Compound  Space group  Case  Functional  Remark  E_vac − E_VBM [eV]  measured
Cu2ZnSiS4  Pc  (010) surface, ending in CuZnS2 over SiS, from the bulk band edges  HSE06  -  6.08  -
(100)-oriented Cu3Mn2Ta2O12 surface  Pn-3, no. 201  -  r2SCAN+U  -  6.42  -
SnI2  C2/m  (100) surface, ending in I over Sn, from the bulk band edges  r2SCAN+rVV10  -  5.92  SnI2 (C2/m): surface ionisation energy = 5.64 eV (film, UPS)
(10-12)-oriented KScMo2O8 surface  P-3m1, no. 164  a half-occupied layer of O termination above a half-occupied layer of O and MoO2, from the bulk band edges  r2SCAN  -  8.05  -
BaYAgSe3  P21/m  (100) surface, ending in Ag over Se, from the bulk band edges  r2SCAN+rVV10  -  4.95  -
Bi4SiTe7  P-3m1  (0001) surface, ending in Te over Bi and Te, from the bulk band edges  r2SCAN+rVV10  -  5.02  -
(110)-oriented AgAuS4 surface  P2/c, no. 13  S termination above S, from the bulk band edges  HSE06  -  5.89  -
(001)-oriented Ag2MnCr2Se6 surface  C2/m, no. 12  a half-occupied layer of Ag termination above 3 Se, from the bulk band edges  r2SCAN  -  4.02  -
(010)-oriented Na2FeAlO4 surface  Pc, no. 7  -  r2SCAN+U  -  4.84  -
NaErCl4  P2/c  (110) surface, ending in Cl over Cl, from the bulk band edges  r2SCAN+rVV10  4f levels left out  8.58  -
SrPbSe2  R-3m  (11-20) surface, 6.5 Å film  HSE06  -  4.17  -
(100)-oriented C6H16Ag2Cl4N2 surface  P2_1/c, no. 14  Ag termination above Cl, from the bulk band edges  r2SCAN+rVV10  -  6.69  -
(01-18)-oriented Mg2HfTiN4 surface  R-3m, no. 166  -  PBEsol  -  4.16  -
(011)-oriented Ag2ZnSiO4 surface  Pc, no. 7  a half-occupied layer of Ag termination above ZnO, from the bulk band edges  HSE06  -  7.20  -
rhombohedral LaOF  R-3m  (0001) surface  r2SCAN  -  6.00  -
4H-SnS2  P63mc  (0001) surface, ending in S over Sn, from the bulk band edges  HSE06  -  7.30  SnS2 (P-3m1): surface ionisation energy = 6.54 eV